Simulation summary

At the DFT (r2SCAN) level, CaCrH5 (#62) shows a conduction-band density-of-states effective mass of 6.7 m_e, an effective DOS Nc (T = 300 K) of 4.3e+20 cm^-3, a ΔE to next CB (same spin) of 0.00 eV, a valence-band hole effective mass of 1.6 m_e, a hole DOS mass mdh of 1.7 m_e and a valence-band effective DOS at room temperature of 5.4e+19 cm^-3.
At the r2SCAN+rVV10 level, C12H10Br3N3O2 (#2) shows a conduction-band density-of-states effective mass of 5.7 m_e, an effective DOS Nc (T = 300 K) of 3.4e+20 cm^-3, an energy of the next conduction band above the lowest one of 0.11 eV, a valence-band hole effective mass of 8.1 m_e, a hole DOS mass mdh of 7.4 m_e and a valence-band effective DOS at room temperature of 5.1e+20 cm^-3.
At the DFT-PBEsol level, Mn2Fe2Co3 (#160) shows a lattice parameter along the a axis of 2.452 Å, a c lattice constant of 42.21 Å, a crystallographic density Dx of 9.028 g/cc and a mean NN distance of 2.435 Å.
At the r2SCAN+rVV10 level, C10H22MnN4O16P4 (P-1) shows a net magnetization of 0.1 μB per atom.
At the HSE12s level, Zr3N (#182) shows a computed band gap of 0.0 eV.
According to r2SCAN with HSE06 band edges, the point defect La_Sr in Sr3B6O11F2 (#4) (site 2a at 0.45 0.16 0.95, in the growth that favours it most) has a formation energy at the VBM for charge state +1 of -3.85 eV, a formation energy at the VBM for charge state 0 of 1.86 eV, a formation energy at the VBM for charge state -1 of 7.78 eV, a formation energy at the VBM for charge state -2 of 15.09 eV and a formation energy at the VBM for charge state -3 of 22.69 eV.
At the r2SCAN+rVV10 level, RbTl2BiBr6 (#146) shows an occupation n_4p per Rb atom of 6.0, a centre of gravity of the occupied Rb 4p states with respect to the top of the valence band of -9.43 eV, an occupation n_6s per Tl atom of 2.0, a centre of gravity of the occupied Tl 6s states with respect to the top of the valence band of -3.26 eV, an occupation n_6p per Tl atom of 0.8 and an occupation n_6s per Bi atom of 2.0.
Experiment gives unstrained Mg3N2 (Ia-3) a band gap of 2.8 eV. At the mBJ level, magnesium nitride (Mg3N2) (#167) (+0.5% uniaxial strain along [0001]) shows a computed band gap of 2.5 eV.
At the r2SCAN+rVV10 level, C30H22F10N2O4 (P-1) shows an atomic volume of 10 Å³/atom.
At the r2SCAN+rVV10 with HSE06 band edges level, cubic YSe(100)/rhombohedral RbSmSe2(10-11) (remark: this method failed a lab check: a barrier's change between two metals on one substrate; 4f levels left out) shows a ΦBn of 0.10 eV and a ΦBp of 2.42 eV.
According to DFT (r2SCAN), V4GaC3 (#194) has a plasma frequency of 2.57 eV, a Fermi-surface rms average of vF of 2.67 ×10⁵ m/s, a λ × ρ0 of 22.2 ×10⁻¹⁶ Ω m², a plasma frequency along the direction where it is lowest of 1.40 eV, a ħω_p (max) of 2.99 eV and a ρλ product along the best axis of 17.3 ×10⁻¹⁶ Ω m².
According to r2SCAN+rVV10, RbMgZnBr5 (#15) has a ΔE_hull of 32 meV atom⁻¹, an atomization energy per atom of 2.98 eV atom⁻¹ and a crystallographic density Dx of 3.90 g/cc.
According to EAM (force field), Ag9Au (#123) has an atomic volume of 17 Å³/atom.
According to r2SCAN+U, SrCoTeO6 (#5) has a magnitude of ms(Co) with SOC of 0.94 μ_B.
At the DFT (r2SCAN) level, the Y3PtAl3Ge2 (11-20) surface (#189) (top layer Al, then 2 Y and, on the other side, top layer 2 Al, then PtGe2) shows an average surface energy of 1.17 J m-2 and a mean surface stress (fxx + fyy)/2 (tension positive) of 1.0 N/m.
According to DFT (r2SCAN), Zr2CuSb (#11) has an atomic volume of 20 Å³/atom.